Simulation summary

Calculations on Sr2Ge3Al [P-6m2, hexagonal] with PBEsol yield an energy of formation of -0.5 eV per atom.

Calculations on Ni3TeO6-type WFeMn2O6 with PBE0 (remark: the magnetic order is undecided) yield a largest atomic moment of 4.19 μB, a magnetisation of 0.41 T and a lead of parallel spins over the best other order of -35 meV per magnetic atom.

With r2SCAN, we obtain for Pd4CuSb [Cmmm] a states at the Fermi level of 0.41 per eV per atom.

With r2SCAN, we obtain for InHf5 [P4/mmm, tetragonal] (same cell size and shape as Nb5In) a calculated band gap of 0.0 eV.

Calculations on TlTmSe2 [R-3m] with r2SCAN+rVV10 shifted to the HSE06 gap yield a refractive index at long wavelengths of 2.75, an electronic permittivity of 7.59, a refractive index at 589 nm of 3.01, a birefringence at long wavelengths of 0.123, a birefringence at 589 nm of 0.162 and an onset of direct absorption at 1 per μm of 2.93 eV.

With r2SCAN, we obtain for Sn2AlMgBa [I-4m2, tetragonal] a resistivity times mean free path along worst axis of 34.4 ×10⁻¹⁶ Ω m².

Calculations on a lead vacancy (V_Pb) in Ti3PbO7 [P2_1/m, monoclinic] with r2SCAN with HSE06 band edges yield a unpaired electrons (charge -1) of 1 and a unpaired electrons (charge -2) of 0.00.

With r2SCAN, we obtain for SnZr8 [I4/mmm, tetragonal] a states at the Fermi level of 0.99 per eV per atom.

Calculations on SeS [P1, triclinic] (at p = 6 GPa) with LDA yield a hole mass (harmonic mean over directions) of 0.270 m_e.

With r2SCAN+rVV10, we obtain for C12H16O2 [P2_1/c, monoclinic] a mean Bader charge (C) of 0.16 e, a mean Bader charge (H) of 0.03 e and a mean Bader charge (O) of -1.22 e.

Calculations on Zn6ScY2 [P6/mmm, hexagonal] with r2SCAN yield a unscreened plasma energy of free electrons of 5.16 eV, a least unscreened plasma energy over polarisations of 4.41 eV, a lowest plasmon of 13.58 eV, a plasmonic quality −ε1/ε2 at 633 nm of 0.57, a sunlight absorbed by an opaque piece of 39 % and a daylight through a 10 nm film of 43 %.

With r2SCAN, we obtain for Ti2FePt9 [P4/mmm] a mean Bader basin volume (Ti) of 8.7 Å³, a mean Bader basin volume (Fe) of 9.8 Å³ and a mean Bader basin volume (Pt) of 16.9 Å³.

With r2SCAN, we obtain for Mn4MoV3 [Pmmm, orthorhombic] a permittivity at 633 nm (ε1) of 7.7 and a permittivity at 633 nm (ε2) of 18.

With r2SCAN+SOC, we obtain for PdHfSi [Pnma, orthorhombic] (remark: The undoped crystal's own electrons and holes change the coefficient by 10 μV/K or more up to 10²⁰ per cm³ at 300 K, up to 10²¹ at 600 K and up to 10²¹ at 900 K, and the second set's often at heavier doping and lower temperature too. Those values, of which some even have their sign reversed, hang on the overlap, and on giving electrons and holes the same relaxation time. HSE06 gives these bands no gap) a undoped conductivity over relaxation time (a, 300 K) of 19 ×10¹⁸ per Ω m s, a undoped conductivity over relaxation time (a, 600 K) of 22 ×10¹⁸ per Ω m s, a undoped conductivity over relaxation time (a, 900 K) of 28 ×10¹⁸ per Ω m s, a undoped conductivity over relaxation time (b, 300 K) of 29 ×10¹⁸ per Ω m s, a undoped conductivity over relaxation time (b, 600 K) of 35 ×10¹⁸ per Ω m s and a undoped conductivity over relaxation time (b, 900 K) of 42 ×10¹⁸ per Ω m s.

Calculations on LaOF (001) on 1L MoS2 with r2SCAN+rVV10 (remark: an idealized interface; this method failed its lab check) yield an inverse interface capacitance with frozen ions of 8.6 m²/F and an added equivalent oxide thickness with frozen ions of 3.0 Å.

With HSE06+SOC, we obtain for electrons in pyrite-type SiAs2 [Pa-3] a highest power factor over relaxation time (900 K) of 0.048 ×10¹⁰ W/(m K² s).

With HISS, we obtain for the (010) surface of Ba2N2At [C2/c, monoclinic] (6.6 Å thick) a calculated band gap of 0.0 eV.

With r2SCAN+D3(BJ), we obtain for phenanthrene (C14H10) (at p = 3 GPa) a lowest optical phonon at the zone centre (negative if imaginary) of 39.91 cm⁻¹.

Calculations on Ru3YB2 [P6/mmm, hexagonal] with r2SCAN yield a states at the Fermi level of 0.60 per eV per atom.

Calculations on In2AlCo5 [I4/mmm, tetragonal] with MACE-MPA-0 (machine-learned potential) yield a shear modulus (Hill average) of 68.20 GPa, a Young's modulus (Hill average) of 178.3 GPa, a highest zone-centre vibration of the computed cell of 292.4 cm⁻¹, a Poisson's ratio (Hill average) of 0.307, a longitudinal speed of sound in a polycrystal of 5.355 km/s and a transverse speed of sound in a polycrystal of 2.826 km/s.

With r2SCAN+rVV10, we obtain for ordered Sn0.75Ge0.25Te [P4/mmm, tetragonal] a reflectance (450 nm) of 76 %, a reflectance (550 nm) of 73 %, a reflectance (633 nm) of 78 % and a reflectance (650 nm) of 78 %.

With r2SCAN, we obtain for Sn4AuAg3La2 [P-4m2, tetragonal] a permittivity at 633 nm (ε1) of -0.76 and a permittivity at 633 nm (ε2) of 19.

With r2SCAN, we obtain for Ni3PtSi4 [P21/m] a resistivity times mean free path along worst axis of 22.8 ×10⁻¹⁶ Ω m².

Calculations on hole-type charge carriers in Mg3Sr4F14 [P-62m, hexagonal] with HSE06+SOC (remark: The holes are so heavy that they may hop rather than move in bands, which the calculation assumes) yield a Seebeck coefficient at 300 K (doping 1e+18 per cm³) of 729 μV/K, a Seebeck coefficient at 300 K (doping 1e+19 per cm³) of 531 μV/K, a Seebeck coefficient at 300 K (doping 1e+20 per cm³) of 337 μV/K and a Seebeck coefficient at 300 K (doping 1e+21 per cm³) of 166 μV/K.

With r2SCAN, we obtain for Ir2ScYGe4 [Immm, orthorhombic] a mean interband ε2 from 800 to 2500 nm of 25.

Calculations on USbSe [P4/nmm, tetragonal] with r2SCAN yield a volume of 26 Å³ per atom. When USbSe (P4/nmm) is measured, the volume is 25.20 Å³/atom (diffraction).

With r2SCAN+rVV10, we obtain for In10PtSe10 [Pbam, orthorhombic] a mean Bader basin volume (Pt) of 27.3 Å³, a mean Bader basin volume (In) of 21.6 Å³ and a mean Bader basin volume (Se) of 31.4 Å³.

With r2SCAN, we obtain for Zr8C3P2N3 [P-3m1] a bulk modulus of 211 GPa.

With MACE-MPA-0 (machine-learned potential), we obtain for Ni2PdPt2Co3 [Pmmm, orthorhombic] (-1.2% axial strain in the [001] direction) an energy relative to the unstrained cell of 1.087 meV/atom and a uniaxial stress, positive in tension of -2.217 GPa.

With r2SCAN, we obtain for ordered MgIn1.5Ga0.5O4 [R-3m, rhombohedral] a mean electron mass of 0.28 electron masses.

Calculations on MoScBa2O6 [I4/mmm, tetragonal] with r2SCAN+U yield a volume of 14 Å³ per atom.

Calculations on ordered Sr1.5Ca0.5CuO3 [Cm, monoclinic] with r2SCAN yield a distance to the next valence band of its spin of 0.12 eV.